Crystal & Space group & Method & Remark & E$_f$ [eV atom⁻¹] & experimental value \\
\hline
BaCaTaN$_3$ & P2$_1$, no. 4 & r2SCAN & - & -1.37 & - \\
In$_5$Al$_3$N$_8$ & Cm, no. 8 & HSE06 & - & -0.44 & - \\
CeRh2Si2 & I4/mmm & r2SCAN & - & -1.13 & - \\
La$_2$InGaTe$_5$ & Cmc2$_1$, no. 36 & r2SCAN+rVV10 & - & -1.15 & - \\
CGe9Si2 & P3m1 & r2SCAN & - & 0.25 & - \\
TiMo$_2$NbC$_4$ & Pmm2, no. 25 & r2SCAN & - & -0.43 & - \\
Al$_8$P$_7$As & Fmm2, no. 42 & HSE06 & doubtful: it includes the strain energy of another functional's geometry & -0.72 & - \\
SrCa$_7$Mn$_5$Ti$_3$O$_{22}$ & P1, no. 1 & r2SCAN+U & - & -2.87 & - \\
Lu$_2$BeC$_2$ & I4/mmm, no. 139 & r2SCAN & - & -0.45 & - \\
Hf$_2$Zn$_3$Al$_3$ & Pmmm, no. 47 & LDA & doubtful: it includes the strain energy of another functional's geometry & -0.40 & Hf2Zn3Al3 (alloy, Pm-3m): formation enthalpy -360.8 kJ/mol (300 K, direct drop calorimetry) \\
Cu$_2$GeTe$_3$ & Fdd2, no. 43 & PET-OMAD-S (machine-learned potential) & - & -0.03 & Cu2GeTe3 (phase not stated): formation enthalpy -92 kJ/mol, or -0.159 eV/atom (298 K, EMF) \\
Pt$_2$B & P6$_3$/mmc, no. 194 & PBE & - & -0.18 & - \\